DFT results

At the DFT (PBEsol) level, Sr4TeO3 [Pm-3m] shows a θD^el of 332.2 K.
According to DFT (r2SCAN), TaWAl6 [Cmmm] has a θD^el of 508.0 K.
At the DFT (PBEsol) level, wurtzite MgO shows a θD^el of 560.5 K, an elastic stiffness c11 of 190.9 GPa, an elastic stiffness c12 of 102.2 GPa, an elastic stiffness c13 of 97.54 GPa, an elastic stiffness c33 of 105.8 GPa and an elastic stiffness c44 of 60.93 GPa. When MgO (Fm-3m) is measured, the Debye temperature is 946 K (limit as T approaches 0 K).
According to DFT (PBEsol), ordered Sc0.25Ga0.5Al0.25N [P-4m2] has a θD^el of 567.1 K.
According to DFT (PBEsol), GaAl2PN2 [Cm] has a θD^el of 639.9 K.
At the DFT (PBEsol) level, K3AgCl4 [Pm-3m] shows a θD^el of 217.3 K.
According to DFT (PBEsol), ordered Cs0.5Rb0.5CdBr3 [Fm-3m] has a θD^el of 174.5 K.
According to DFT (PBEsol), ordered Ta0.5Nb0.5N [Pmm2] has a θD^el of 680.4 K.
At the DFT (PBE) level, ordered Cs0.25Li0.75F [Pm-3m] shows a θD^el of 308.3 K.
According to DFT (r2SCAN), RuWMo2 [Fm-3m] has a θD^el of 373.0 K.
According to DFT (PBEsol), In [I4/mmm] (at p = 4 GPa) has a θD^el of 113.2 K. As measured, In (I4/mmm) at ambient pressure has a Debye temperature of 108 K (compiled low-temperature limit).
According to DFT (r2SCAN), NbCu2Ir [P4/mmm] has a θD^el of 276.8 K.